Simulation summary

Q: What does DFT-PBEsol give for BaSb4Sn3 in Pm-3m?
A: The net spin moment is 0.00 μ_B/atom.

Task: estimate the DFT-r2SCAN result for thallium(I) orthovanadate in Imm2.
Answer: D_calc 7.68 g cm⁻³ and E_coh 4.46 eV/atom

Q: What does DFT-r2SCAN give for AsLaOZn in R-3m?
A: The atomic volume is 19.5 Å3/atom.

Q: What does DFT-PBE give for GeRuTi in P4/nmm?
A: The DOS near E_F (about ±0.2 eV) is 0.457 states/eV per atom.

As measured, unstrained AlN (P63mc) has a volume of 10.43 Å³/atom (diffraction).
Q: What does DFT-PBE give for w-aluminium nitride (+3% (0001) biaxial strain)?
A: The atomic volume is 11.1 Å3/atom.

Q: What does r2SCAN+rVV10 give for Ag3Br4Na in Pm-3m?
A: The ΔE_f is -0.77 eV/atom.

Q: What does DFT-PBE give for C2HfTa in P4/mmm (superlattice period 1 + 1)?
A: The atomic volume is 11.6 Å3/atom.

Task: estimate the DFT-r2SCAN result for Cu3Be2H in I4/mmm.
Answer: D_calc 6.56 g cm⁻³, energy relative to competing phases 159 meV atom⁻¹, E_coh 3.52 eV/atom and total density of states (TDOS) at E_F 0.25 per eV per atom

Measurements on NiO (Fm-3m) find a Néel temperature of 523 K (bulk).
Task: estimate the r2SCAN+U fit to orders, Monte Carlo result for NiO in P63/mmc (transition: Néel).
Answer: T_N (fit to magnetic configurations) 306 K

Q: What does r2SCAN+D3(BJ) give for an ultrathin sheet of BiSbSeTe2 in C2/m (1L)?
A: The energy of cleavage is 0.32 J/m².

Q: What does DFT-PBEsol give for Li8SnO6 in R-3?
A: The lowest q = 0 optical phonon frequency ν_opt (minus sign if imaginary) is 194.1 cm-1, the mean phonon thermal conductivity κ_ph at a temperature of 300 K is 4.999 W m⁻¹ K⁻¹, the κ_lat ⊥ c at room temperature is 4.740 W m⁻¹ K⁻¹, the c-axis phonon thermal conductivity κ_ph at room temperature is 5.516 W m⁻¹ K⁻¹ and the average lattice thermal conductivity of the isotopically pure crystal at room temperature is 5.031 W m⁻¹ K⁻¹.

Measurements on Nb3Pb (Pm-3n) find a volume of 18.30 Å³/atom (diffraction).
Task: estimate the DFT-PBE result for A15 Nb3Pb in Pm-3n.
Answer: atomic volume 19.4 Å3/atom

Q: What does r2SCAN+U, with Eu²⁺ and U = 5 eV give for EuBe3Al2O7 in P1?
A: The band gap calculated using r²SCAN+U with explicit 4f electrons is 3.87 eV.

Task: estimate the MACE-MPA-0+D3(BJ) (machine-learned potential) result for a lead-on-sodium substitution (Pb_Na) in cubic antiperovskite ClNa3O (1 in every 24 substituted).
Answer: substitution energy 2.31 eV

Task: estimate the vdW-DF-cx result for CuLiS in Cmcm.
Answer: D_calc 3.76 g cm⁻³ and energy relative to competing phases 105 meV atom⁻¹

Task: estimate the DFT-HSE06 result for CsI4 in P21/c.
Answer: calculated direct band gap 2.51 eV

Task: estimate the HSEsol result for RbYSe2 in R-3m.
Answer: net spin moment 0.00 μ_B/atom

Task: estimate the r2SCAN+rVV10 result for AsMnSbSr in Imm2.
Answer: calculated E_gap 0.00 eV

Task: estimate the DFT-PBE result for GePt2SiTi2 in R3m (-0.8% (0001) biaxial strain).
Answer: calculated E_gap 0.84 eV

As measured, Ge2Sb2Te5 (P-3m1) has a density of 6.35 g/cm³ (trigonal, single crystal, X-ray density).
Q: What does r2SCAN+rVV10 give for trigonal GST225?
A: The D_calc is 6.34 g cm⁻³, the energy relative to competing phases is 17 meV atom⁻¹ and the E_coh is 3.00 eV/atom.

Task: estimate the r2SCAN+rVV10 result for K2AgCuO4 in Amm2.
Answer: ΔE_f -0.97 eV/atom

When unstrained CeO2 (Fm-3m) is measured, the static permittivity is 26 (bulk).
Q: What does DFT-PBEsol give for ceria (CeO2) in Fm-3m (-1% biaxial strain in the (001) plane) (remark: doubtful: the differences between the cells may be largely numerical noise or rounding)?
A: The static ε_r is 27.9.

Task: estimate the DFT-PBEsol result for BaCoGe2Ir in I-4m2.
Answer: ρ(300 K) 24.0 μΩ cm

Task: estimate the r2SCAN+U result for Ac3Fe4NdO12 in P4_2/mmc.
Answer: D_calc 8.26 g cm⁻³